[DFT (r2SCAN)] Ir2CuGe [Fm-3m]: G = 83.0 GPa, elastic modulus (E) = 225 GPa, Poisson's ratio ν = 0.36, ρ = 16.2 g/cm3, hydrostatic bulk modulus = 263 GPa, universal anisotropy index A^U = 0.07
[r2SCAN+rVV10] cubic BaNbO3: cell volume per atom = 13.7 Å^3/atom; vs measured: volume 13.18 Å³/atom (diffraction)
[hybrid DFT (HSE06)] NaLa2Cu3O6 [P4/mmm, #123]: computed minimum direct band gap = 3.48 eV, ρ = 5.80 g/cm3, E_compound − E_competing phases = 90 meV/atom
[r2SCAN+rVV10] Rb2CaUS4 [P2/m, #10]: density-of-states mass of conduction electrons = 2.9 m₀, conduction band effective density of states Nc at 300 K = 1.2e+20 per cm³, separation between the lowest conduction band and the next one of the same spin = 0.15 eV, exchange splitting between the conduction band minima of the two spin channels = 0.86 eV, hole mass = 2.0 m₀, density of states effective mass of holes = 2.9 m₀
[DFT (r2SCAN)] AgRhS2 [P21/m, #11]: avg. on-site spring constant k of Ag = 79 N/m, avg. on-site spring constant k of Rh = 295 N/m, avg. on-site spring constant k of S = 195 N/m
[hybrid DFT (HSE06)] K14In4O13 [P21/c]: computed minimum direct band gap = 3.35 eV
[DFT (r2SCAN)] zircon-type hafnium silicate, P incorporated on the Si sublattice (P(Si)) (remark: some electrons of P_Si(-3) may be the host's own): (1−/3−) level relative to the valence band maximum = 5.61 eV
[r2SCAN+rVV10] Ag2InSe3 [Cc, #9]: K0 = 56 GPa
[DFT (r2SCAN)] Mg2Ag5Ga5 [C2/m, #12]: Ag 4d projected DOS at the Fermi level (states/eV per Ag atom) = 0.062, Ga 4s projected DOS at the Fermi level (states/eV per Ga atom) = 0.12, Ga 4p projected DOS at the Fermi level (states/eV per Ga atom) = 0.41
[DFT (r2SCAN)] RaTa7O9 [P4/mmm, #123]: cell volume per atom = 12.9 Å^3/atom
[DFT (r2SCAN)] Fe3Pd2Pt [Cmmm], (001) surface, ending in Pd2Pt over 3 Fe: electron work function = 4.75 eV
[DFT (r2SCAN)] Eu2Zn2As3 [C2/m, #12] (remark: metallic, and in good metals electrons carry most of the heat): B/G ratio = 1.59, longitudinal speed of sound = 3.96 km/s, transverse acoustic velocity = 2.32 km/s, vm = 2.57 km/s, Debye characteristic temperature = 270 K, minimum lattice thermal conductivity = 0.60 W/(m·K)
[optB86b-vdW] orthorhombic ZnGeN2 [Pna21], +0.75% biaxial strain in the (001) plane: computed energy gap = 1.89 eV; vs measured: unstrained ZnGeN2 (Pna21): band gap 3.2 eV (powder, diffuse reflectance at room temperature)
[DFT (r2SCAN)] Y5Sn3 [P63/mcm, #193]: Y 4d orbital occupancy per atom = 2.0, normalized first moment of the occupied Y 4d projected density of states about EF = -1.67 eV, Sn 5s orbital occupancy per atom = 1.3, normalized first moment of the occupied Sn 5s projected density of states about EF = -7.50 eV, Sn 5p orbital occupancy per atom = 3.2, normalized first moment of the occupied Sn 5p projected density of states about EF = -2.13 eV
[DFT (r2SCAN)] ZrTi2Ni2Pd2As4 [Pm, #6]: average Bader charge of Zr = 1.66 e, average Bader charge of Ti = 1.45 e, average Bader charge of Ni = -0.10 e, average Bader charge of Pd = -0.46 e, average Bader charge of As = -0.86 e
[r2SCAN+SOC] MgBeSn2As4 [I-4, #82] (remark: The undoped crystal's own electrons and holes change the coefficient by 10 μV/K or more up to 10¹⁸ per cm³ at 900 K, and the second set's often at heavier doping and lower temperature too. Those values hang on the gap, and on giving electrons and holes the same relaxation time. r2SCAN usually makes a gap too narrow. HSE06 gives these bands a gap of 1.20 eV): S_undoped(600 K) = -303 uV/K, S_undoped(900 K) = -179 uV/K